Computed values

Calculations on V₂ZnO₄ (I4₁/a) with r2SCAN+U yield an atomic volume of 10.6 Å³ per atom. In experiments on V2ZnO4 (Fd-3m), the volume is 10.62 Å³/atom (diffraction).
Calculations on ordered In₀.₅Ga₀.₅I₃ (C2) with rVV10 yield an atomic volume of 38.1 Å³ per atom.